DFT results

| Formula | Space group | System | Method | Remark | Result | experiment |
|---|---|---|---|---|---|---|
| Th3P4-type Nd3Te4 | - | - | first-order quasi-harmonic phonons in HSE06 (with r2SCAN's k-mesh correction) | - | HSE06 direction-averaged linear CTE at 300 K 22.0 ×10⁻⁶ K⁻¹; thermodynamic Grüneisen parameter at 300 K calculated with the HSE06 hybrid functional 2.73; thermal pressure coefficient γV at 300 K calculated with HSE06 3.67 MPa/K; HSE06 bulk modulus (Reuss average) at 300 K 51.7 GPa; constant-pressure heat capacity Cp at 300 K (HSE06) 184.1 J/(mol K); HSE06 equilibrium volume at 300 K with phonon contributions 31.28 Å3/atom | volume = 29.95 Å³/atom (diffraction) |
| Mn5FeC2 | Pmn21 | - | PBEsol+DMFT | - | Sommerfeld coefficient γ 32.672 mJ/(mol K²) | - |
| Sr4BiAsN | Cmcm | - | r2SCAN+rVV10 | - | energy above hull (E_hull) 106 meV atom⁻¹; cohesive energy 3.67 eV per atom; total DOS at the Fermi energy 0.53 per eV per atom; bare Sommerfeld coefficient 8.68 mJ/(mol K²); density 5.15 g/cm^3; E_form (SOC) -1.073 eV per atom | - |
| MgRhAuIn | P4mm | - | r2SCAN | - | energy above hull (E_hull) 92 meV atom⁻¹; cohesive energy 3.71 eV per atom; total DOS at the Fermi energy 0.34 per eV per atom; bare Sommerfeld coefficient 3.16 mJ/(mol K²); density 10.7 g/cm^3; E_form (SOC) -0.472 eV per atom | - |
| ordered Nb0.2Ta0.8 | I4/mmm | - | PBEsol+DMFT | - | Sommerfeld coefficient γ 3.411 mJ/(mol K²) | - |
| Ni2AgAu | P2/m | - | PBEsol+DMFT | - | Sommerfeld coefficient γ 45.88 mJ/(mol K²) | - |
| MgMnPt4Al2 | R-3m | - | r2SCAN | - | energy above hull (E_hull) 66 meV atom⁻¹; cohesive energy 5.27 eV per atom; total DOS at the Fermi energy 0.40 per eV per atom; bare Sommerfeld coefficient 7.60 mJ/(mol K²); density 12.86 g/cm^3; E_form (SOC) -0.881 eV per atom | - |
| ordered Ta2.5Nb0.5Si2 | P4/m | - | PBEsol+DMFT | - | Sommerfeld coefficient γ 7.855 mJ/(mol K²) | - |
| CuAg14Au | Amm2 | - | r2SCAN | - | energy above hull (E_hull) 28 meV atom⁻¹; cohesive energy 2.96 eV per atom; total DOS at the Fermi energy 0.23 per eV per atom; bare Sommerfeld coefficient 8.6 mJ/(mol K²); density 10.83 g/cm^3; E_form (SOC) 0.011 eV per atom | - |
| Ni5IrCu2 | Immm | - | r2SCAN | - | energy above hull (E_hull) 45 meV atom⁻¹; cohesive energy 4.73 eV per atom; total DOS at the Fermi energy 0.93 per eV per atom; bare Sommerfeld coefficient 17.44 mJ/(mol K²); density 11.25 g/cm^3; E_form (SOC) 0.034 eV per atom | - |
| B1 muriate of potash (KCl) | - | - | r2SCAN+rVV10 | - | phonon entropy at 50 K 10.2 J/(mol K); phonon entropy at 100 K 31.0 J/(mol K); phonon entropy at 200 K 61.0 J/(mol K); phonon entropy at 298 K 79.8 J/(mol K); phonon entropy at 600 K 114.2 J/(mol K); phonon entropy at 1000 K 139.6 J/(mol K) | standard entropy = 82.6 J/(mol K) (298.15 K, evaluated compilation) |
| Y3AlN2 | P63/mmc | - | r2SCAN | - | energy above hull (E_hull) 121 meV atom⁻¹; cohesive energy 5.61 eV per atom; total DOS at the Fermi energy 0.34 per eV per atom; bare Sommerfeld coefficient 4.86 mJ/(mol K²); density 4.84 g/cm^3 | - |
| BeCdSeTe | I212121 | - | PET-OMAD-S (machine-learned potential) | - | softest optical mode frequency at q = 0 (negative if unstable) 51.74 cm⁻¹; average linear thermal expansion coefficient at 300 K 8.458 ×10⁻⁶ K⁻¹; heat-capacity-weighted average of the mode Grüneisen parameters at 300 K 0.905; constant-pressure heat capacity at 300 K 90.40 J/(mol K); third-law entropy at 298.15 K 139.36 J/(mol K) | - |
| RhIr2Al4 | R-3m | - | PBEsol+DMFT | - | Sommerfeld coefficient γ 7.602 mJ/(mol K²) | - |
| TiSi2 | P21/m | - | PBEsol+DMFT | - | Sommerfeld coefficient γ 1.797 mJ/(mol K²) | TiSi2 (face-centred orthorhombic, Fddd): Sommerfeld coefficient = 3.36 mJ/(mol K²) (single crystal, low-temperature heat capacity) |
| In6Se3S2 | R-3m | - | r2SCAN+rVV10 | - | energy above hull (E_hull) 82 meV atom⁻¹; cohesive energy 3.27 eV per atom; total DOS at the Fermi energy 0.19 per eV per atom; bare Sommerfeld coefficient 5.1 mJ/(mol K²); density 5.94 g/cm^3 | - |
| LaAgZnAl | F-43m | - | r2SCAN | - | energy above hull (E_hull) 124 meV atom⁻¹; cohesive energy 3.27 eV per atom; total DOS at the Fermi energy 0.35 per eV per atom; bare Sommerfeld coefficient 3.32 mJ/(mol K²); density 6.64 g/cm^3 | - |
| K2YF6 | P-62m | - | r2SCAN | - | energy above hull (E_hull) 53 meV atom⁻¹; cohesive energy 4.55 eV per atom; total DOS at the Fermi energy 0.88 per eV per atom; bare Sommerfeld coefficient 18.81 mJ/(mol K²); density 3.48 g/cm^3 | - |
| K5OCl | C2/c | - | r2SCAN+rVV10 | - | energy above hull (E_hull) 71 meV atom⁻¹; cohesive energy 2.36 eV per atom; total DOS at the Fermi energy 0.30 per eV per atom; bare Sommerfeld coefficient 5.04 mJ/(mol K²); density 1.52 g/cm^3 | - |
| CaCo2Sb2 | I4/mmm | (101)-oriented surface, 11.8 Å thick layer | PBEsol+DMFT | - | Sommerfeld coefficient γ 70.15 mJ/(mol K²) | - |
| TiAg2In | P2/m | - | PBEsol+DMFT | - | Sommerfeld coefficient γ 8.800 mJ/(mol K²) | - |
| hexagonal nickel monotelluride (NiTe) | - | - | PET-OMAD-S (machine-learned potential) | - | third-law entropy at 298.15 K 78.38 J/(mol K) | standard entropy = 80.1 J/(mol K) (298 K) |
| LaPdCuGa2 | P4/nmm | - | r2SCAN | - | energy above hull (E_hull) 17 meV atom⁻¹; cohesive energy 4.19 eV per atom; total DOS at the Fermi energy 0.66 per eV per atom; bare Sommerfeld coefficient 7.75 mJ/(mol K²); density 7.81 g/cm^3 | - |
| La8CoNi2Ru | P2/m | - | r2SCAN | - | energy above hull (E_hull) 69 meV atom⁻¹; cohesive energy 4.46 eV per atom; total DOS at the Fermi energy 0.78 per eV per atom; bare Sommerfeld coefficient 22.0 mJ/(mol K²); density 6.24 g/cm^3 | - |
| TaMnRuAl | F-43m | - | r2SCAN | - | energy above hull (E_hull) 94 meV atom⁻¹; cohesive energy 5.71 eV per atom; total DOS at the Fermi energy 0.50 per eV per atom; bare Sommerfeld coefficient 4.72 mJ/(mol K²); density 10.75 g/cm^3; E_form (SOC) -0.447 eV per atom | - |
| Ni2Rh3Ir | P4/mmm | - | r2SCAN | - | energy above hull (E_hull) 41 meV atom⁻¹; cohesive energy 5.43 eV per atom; total DOS at the Fermi energy 1.03 per eV per atom; bare Sommerfeld coefficient 14.52 mJ/(mol K²); density 13.23 g/cm^3; E_form (SOC) 0.022 eV per atom | - |
| CsTlAg2I4 | P4/mcc | element: Ag | r2SCAN+rVV10, harmonic | - | ratio of upper to lower edge energy of the lowest-energy phonon gap with the r2SCAN meta-GGA (taken as 1 if gapless) 1; phonon zero-point energy computed with the r2SCAN functional 12.0 meV atom⁻¹; r2SCAN vibrational entropy at 298 K 458.4 J/(mol K); Ag phonon band center from r2SCAN 64 cm⁻¹; r²SCAN average force constant of silver 34 N/m; r2SCAN rms vibrational amplitude of Ag per Cartesian direction at 0 K 0.0583 Å | - |
| amorphous 78ZrO2-22Y2O3 (mol%) | - | - | r2SCAN+rVV10 | a learned potential made the glass | phonon entropy Sph (T = 300 K) 2.36 k_B per atom; vibrational zero-point energy 65.1 meV atom⁻¹ | - |
| YTiIrZn | F-43m | - | PBEsol+DMFT | - | Sommerfeld coefficient γ 9.404 mJ/(mol K²) | - |
| Hf3Ru4Al | R-3m | - | PBEsol+DMFT | - | Sommerfeld coefficient γ 7.008 mJ/(mol K²) | - |
| LaCo2BC | I4mm | - | PBEsol+DMFT | - | Sommerfeld coefficient γ 5.185 mJ/(mol K²) | - |
| Ru2IrAg | Pmmm | - | PBEsol+DMFT | - | Sommerfeld coefficient γ 12.908 mJ/(mol K²) | - |